Computed values

SiB3 (Imma), N on Si's site, site 8i at 0.23 0.25 0.56 by r²SCAN with HSE06 band edges (remark: further charges may be stable) => ZPL (h⁺ capture at q = -1) 1.25 eV, relaxation energy E_rel (hole capture, initial charge -1) 0.18 eV, mean phonon energy ħω for hole capture at q = -1 65 meV, lower-bound Huang-Rhys factor for capture of a hole by the defect with charge -1 2.8, classical NMP hole-capture barrier (initial charge state -1) 1.58 eV, free-to-bound emission peak (radiative hole capture, initial q = -1) 1.07 eV
rhombohedral Co₂CuNi (R3̄m) by r2SCAN meta-GGA => nearest-neighbour Co–Co distance 2.46 Å, nearest-neighbour Cu–Cu distance 2.46 Å, nearest-neighbour Ni–Ni distance 2.46 Å
BaFe2GeSe6 (P21212) by r2SCAN meta-GGA => formation enthalpy -0.79 eV per atom
hexagonal Ag₂O₄PbSn (P6̄m2), 9 GPa by r2SCAN meta-GGA => lattice constant a 3.831 Å, cell length c 9.738 Å, crystallographic density Dx 8.126 g/cm³, nearest-neighbor distance averaged over all atoms 2.119 Å, shortest Sn–X distance (X in the first shell) 1.931 Å, d_max from Sn to its first coordination shell 1.931 Å
monoclinic RbSb₂ (C2/m), V_Sb, Wyckoff site 4i, x = 0.43, y = 0, z = 0.18 by r²SCAN+rVV10 with HSE06 band edges => trap level Et − Ev (0/-) 0.08 eV, trap depth Ec − Et (0/-) 0.80 eV
triclinic C₈H₉NSe (P1̄), 1.5 GPa by r²SCAN+D3(BJ) (remark: without LO-TO splitting) => highest optical phonon frequency at Γ 3275 cm-1
tetragonal InRh₄Se₈ (I4̄m2) by BEEF-vdW => mean density of states in a window of roughly ±0.4 eV centred on EF 0.575 states/eV per atom
trigonal HfN₂Zn (P3m1) by Boltzmann equation in r²SCAN => proportion of κL due to wave-like phonon tunnelling at 300 K (Boltzmann equation, r2SCAN) 2.37 %, r2SCAN Boltzmann-transport lattice thermal conductivity anisotropy (highest/lowest direction) at 300 K 1.30, lattice thermal conductivity along the least conductive direction at 300 K (BTE, r2SCAN) 7.36 W m⁻¹ K⁻¹, mean fractional phonon linewidth at T = 300 K from r²SCAN Boltzmann transport calculations 3.31 %, direction-averaged lattice contribution to the thermal conductivity at 300 K from Boltzmann transport theory at the r2SCAN level 8.81 W m⁻¹ K⁻¹
trigonal Ba₃CeNp₂O₉ (P3̄m1) by r²SCAN+U => number of electrons in occupied 5p states per Ba atom 5.9, barycentre of the filled part of the Ba 5p band referenced to the valence band edge Ev -13.36 eV, number of electrons in occupied 5d states per Ce atom 1.5, barycentre of the filled part of the Ce 5d band referenced to the valence band edge Ev -4.12 eV, number of electrons in occupied 4f states per Ce atom 0.9, barycentre of the filled part of the Ce 4f band referenced to the valence band edge Ev -2.69 eV
monoclinic FeO₇P₂Pb (P2₁/c), at a temperature of 300 K by r²SCAN+U => frequency at which the normalised accumulated lattice thermal conductivity reaches 50% 40 cm-1, frequency at which the normalised accumulated lattice thermal conductivity reaches 90% 210 cm-1
orthorhombic ordered In₀.₅Ga₀.₅P₀.₅As₀.₅ (Pmm2) by PET-OMAD-S (machine-learned potential) => formation enthalpy -0.25 eV per atom
monoclinic K₂NiRh₂Se₆ (C2/m) by r2SCAN meta-GGA => hole band mass in a direction inclined at 5° to [100] 2.8 mₑ, hole effective mass along the b axis 3.0 mₑ, valence-band hole effective mass at an angle of 5° to the reciprocal axis c* 15 mₑ
cubic Mn₂PtZn (F4̄3m) by r2SCAN meta-GGA => imaginary part of the interband dielectric function at 0.5 eV 42, imaginary part of the interband dielectric function at 0.75 eV 25, imaginary part of the interband dielectric function at 1 eV 12, imaginary part of the interband dielectric function at 1.25 eV 12, imaginary part of the interband dielectric function at 1.5 eV 15, imaginary part of the interband dielectric function at 2 eV 13
FeB-type titanium monosilicide (Pnma), isolated Sc solute atom by r2SCAN meta-GGA (remark: it replaces Ti) => solution energy referenced to the solute chemical potential at saturation 0.39 eV, solute relaxation volume 5.8 Å³ per solute atom
trigonal F₆KTcTl (P3̄1c) by r2SCAN meta-GGA => abs(m_spin) on Tc (SOC) 1.73 μ_B
tetragonal GaNiSr (P4/nmm) by r2SCAN meta-GGA => bare plasma frequency ωpl 3.78 eV, rms Fermi velocity ⟨v_F²⟩^(1/2) 4.18 ×10⁵ m/s, interconnect figure of merit ρλ 15.9 ×10⁻¹⁶ Ω m², minimum plasma frequency 2.86 eV, ωp,max 4.17 eV, resistivity–mean free path product along the best axis 13.0 ×10⁻¹⁶ Ω m²
monoclinic SbSc₄Se₂Te (P2/m) by r2SCAN meta-GGA => N(EF) 0.53 per eV per atom
Sm3ReO7 (Amm2) by r2SCAN meta-GGA (remark: 4f levels left out; 4f moments left out) => slope of Eg versus pressure -3.1 meV/GPa, calculated volume deformation potential of the band gap aV 0.38 eV, calculated direct-gap volume deformation potential aV 0.74 eV, logarithmic derivative of the magnetic moment with respect to volume 0.31, bulk modulus (K) 121 GPa
cubic TaZn₂ (Fd3̄m), without spin polarization by r2SCAN meta-GGA => formation enthalpy -0.16 eV per atom
triclinic C₂₄H₃₀Ho₂O₁₈P₆ (P1̄) by r²SCAN+rVV10 => conduction-band effective mass 3.20 mₑ
(101̄) monoclinic CoMnO₈P₂ surface (P2₁/m), 2 O termination above O, from the bulk band edges by r²SCAN+U => surface ionization energy 7.98 eV
orthorhombic GeNb₂Si₂TaTi₃ (Amm2) by r2SCAN meta-GGA => mean density of states in a window of roughly ±0.4 eV centred on EF 0.739 states/eV per atom
orthorhombic B₄Mn₃ (Immm) by r2SCAN meta-GGA => mean atomic volume 8.1 Å³/atom; vs measured: volume = 8.24 Å³/atom (diffraction)
tetragonal FeGe₂O₄ (P4₁22) by r²SCAN+U => m(Fe) 3.42 μ_B
orthorhombic B₅CuLuO₁₀ (Ibam) by r²SCAN+U => net magnetization 0.06 μB/atom
trigonal Na₂SO₃ (sodium sulfite) (P3̄), at a temperature of 300 K by r2SCAN meta-GGA => frequency at which the normalised accumulated lattice thermal conductivity reaches 50% 58 cm-1, frequency at which the normalised accumulated lattice thermal conductivity reaches 90% 177 cm-1
monoclinic C₄H₁₆Ga₂MnN₄S₄ (C2/c) by r²SCAN+rVV10 shifted to the HSE06 gap => direct-transition absorption onset at α = 1 × 10⁴ cm⁻¹ 4.21 eV, calculated onset–gap separation (E_onset − E_gap) 0.09 eV, direct-transition absorption onset at α = 10 × 10⁴ cm⁻¹ 6.02 eV, 589 nm absorption coefficient due to k-conserving transitions 0.00 per μm, ideal solar cell efficiency for a 0.5 μm thick absorber with direct absorption only 0.0 %
Ti6Ru8Sb3 (P3m1) by r2SCAN meta-GGA => calculated band gap 0.00 eV
trigonal AcO₆ScTe (P312), under uniaxial strain of +1% in the [0001] direction by r2SCAN meta-GGA => softest optical mode frequency at q = 0 (negative if unstable) 97.53 cm-1
CoCu6 (R-3) by EAM (force field) (remark: without LO-TO splitting) => highest optical phonon frequency at Γ 262 cm-1
monoclinic O₆SZn₇ (P2₁) by r2SCAN meta-GGA => calculated smallest valence-to-conduction band separation at the same k-point 1.48 eV
(101̄4) rhombohedral InMg₂O₆Ta surface (R3) by r2SCAN meta-GGA => surface energy γ 1.44 J/m2